Crystal & Space group & Case & measured & Functional & Remark & Highest-frequency Γ mode without LO–TO splitting [cm^-1] \\
\hline
Li₂O & Fm3̄m & uniaxially strained by +4.5% along [001], zero transverse strain & unstrained Li2O (antifluorite, Fm-3m): highest zone-centre phonon 520 cm⁻¹ (powder, Raman spectroscopy) & PET-OMAD-S (machine-learned potential) & without LO-TO splitting & 534 \\